First-principles data

PBE gives Mn2Co in No. 139 a cell volume per atom of 11 Å³ per atom.
In experiments on BeS (F-43m) at ambient pressure, the band gap is 5.5 eV. r2SCAN predicts that zinc-blende BeS in F-43m (at 6 GPa) has a calculated band gap E_g of 3.4 eV.
PBE predicts that Sc2PC2 in No. 139 has a density of states within about 0.2 eV of the Fermi energy of 0.295 states/eV per atom.
Experimentally, SrBe3O4 (P-62c) has a volume of 10.21 Å³/atom (diffraction). HSE06 predicts that SrBe3O4 in No. 190 has a cell volume per atom of 10 Å³ per atom.
r2SCAN gives BaIr in No. 63 (spin polarisation off) a cell volume per atom of 31 Å³ per atom.
HSE06 gives ArTl2SiF6 in No. 139 a calculated minimum direct band gap of 5.93 eV.
r2SCAN+rVV10 predicts that Cs2BiInBr6 in R-3 has an electron effective mass m* of 0.40 m₀.
r2SCAN gives NaW2O6 in No. 139 a magnetic moment per atom of 0.0 μ_B/atom.